[r²SCAN+rVV10] SrEuBr₂F₂ (P4mm, No. 99): mean atomic volume = 21.2 Å3/atom
[r²SCAN+rVV10] Ge₂HI (P3m1, No. 156): calculated bandgap energy = 0.30 eV
[r²SCAN+U] KNaCo2O4 (I-4): magnetisation μ0M = 0.00 T
[DFT (PBEsol)] cubic silver oxide (Pn3̄m, No. 224), at 3 GPa: mean atomic volume = 16.8 Å3/atom; vs measured: Ag2O (Pn-3m) at ambient pressure: volume = 17.98 Å³/atom (diffraction)
[r2SCAN meta-GGA] Ba4Mn2Fe2O9 (P2): mass density = 5.84 g/cc, E_coh = 5.24 eV per atom
[r2SCAN meta-GGA] mullite-type Bi₂Ga₄O₉: hole effective mass in the heaviest direction = 13.09 m_e, VB1–VB2 splitting at the VBM = 0.08 eV, smallest splitting between the lowest and next conduction bands near the conduction band minimum = 0.71 eV, smallest energy separation to the next band among states near the valence band maximum = 0.00 eV, magnitude of the exchange splitting of the conduction band edge = 0.00 eV, energy separation between the VBM and the opposite-spin valence band edge = 0.00 eV
[HSE06+D3] tin diselenide (R3̄m, No. 166): mean atomic volume = 25.2 Å3/atom; vs measured: SnSe2 (P-3m1): volume = 25.73 Å³/atom (diffraction)
[r2SCAN meta-GGA] Pt₂Ga₃ (P3̄m1, No. 164): mass density = 12.17 g/cc, E_coh = 4.62 eV per atom, density of states at the Fermi energy = 0.25 per eV per atom
[rVV10] AlB2N2Sb (Cm): minimum optical phonon frequency ω_min at the Γ point (imaginary modes negative) = -95.52 cm⁻¹
[r²SCAN+rVV10 fit to orders, Monte Carlo] Na₂Mn₂OSe₂ (I4/mmm, No. 139), transition: Néel: Néel temperature from energy mapping = 180 K
[DFT (PBE)] B2 ruthenium aluminide (Pm3̄m, No. 221), -2.25% biaxial strain in the (111) plane: DOS within ~0.2 eV of EF = 0.777 states/eV per atom, ⟨vF⟩ = 5.596 10⁵ m/s, Drude ħω_p (rms average over x, y and z) = 7.865 eV, ωp (basal plane) = 7.938 eV, Drude plasma frequency for light polarized along c = 7.716 eV, ρ0λ averaged over transport directions = 5.546 10⁻¹⁶ Ω m²
[DFT-LDA] disilicon dinitride oxide (Cmc2₁, No. 36), at 4 GPa: calculated minimum direct band gap = 5.331 eV